Computed values

[rev-vdW-DF2] Pt1 Se4 Ta1 in P2/m, No. 10, at 2 GPa: volume = 21.5 Å^3/atom
[DFT (r2SCAN)] Co4 Ge1 Ni15 in P4/mmm, No. 123: volume = 10.7 Å^3/atom
[r2SCAN+rVV10] Np1 Rb2 S6 Sr2 in C2/m, No. 12: volume = 31.3 Å^3/atom
[DFT (r2SCAN)] Au2 Mg1 S4 in I4_1/a, No. 88: volume = 19.4 Å^3/atom
[PBEsol+D3(BJ)] CuF3 in P6322: volume = 10.5 Å^3/atom
[PET-OMATPES (a learned potential that was trained on r2SCAN), at its own relaxed structure and not DFT's] CaNb2O6 in Pbcn: volume = 12.8 Å^3/atom; vs measured: volume 12.41 Å³/atom (diffraction)
[optPBE-vdW] O12 Os1 P6 in R-3, No. 148: volume = 14.7 Å^3/atom
[optB88-vdW] LaNaOSe in P4/nmm: volume = 21.4 Å^3/atom